| formula | space group | case | experiment | theory | result |
|---|---|---|---|---|---|
| Mg3Ge2 | P4/mbm | - | - | DFT (PBEsol) | E_f -0.18 eV atom⁻¹ |
| Ba3SrZr2S4Te4 | Amm2 | - | - | SevenNet-l3i5 (machine-learned potential) | E_f -1.73 eV atom⁻¹ |
| BaPt(CN)4·4H2O | C2/c | - | - | r2SCAN+rVV10 | volume per atom 11.5 Å3/atom |
| Hf6AlBi2 | P-62m | - | - | DFT (r2SCAN) | plasma frequency 1.56 eV; Fermi-surface rms average of vF 3.50 ×10⁵ m/s; product of electrical resistivity ρ and carrier mean free path λ 72.6 ×10⁻¹⁶ Ω m²; lowest plasma frequency ωp 0.93 eV; Drude plasma energy (maximum over directions) 2.36 eV; ρ × λ (best axis) 31.2 ×10⁻¹⁶ Ω m² |
| L10 VIr | P4/mmm | -0.5% (100) biaxial strain | unstrained VIr (P4/mmm): volume = 13.79 Å³/atom (diffraction) | MACE-MPA-0 (machine-learned potential) | volume per atom 13.7 Å3/atom |
| LaMnGe | P4/nmm | - | - | DFT (PBEsol) | lowest optical phonon frequency at Γ (imaginary shown as negative) 78.39 1/cm |
| Ra2EuWO6 | Fm-3m | - | - | DFT (r2SCAN) | g(EF) 0.22 per eV per atom |
| cubic ZrC(100) on a cubic Cs2ZrCl6(100) substrate | - | - | - | r2SCAN+rVV10 | shortest distance across the interface 2.91 angstrom; interfacial dipole 1.01 eV |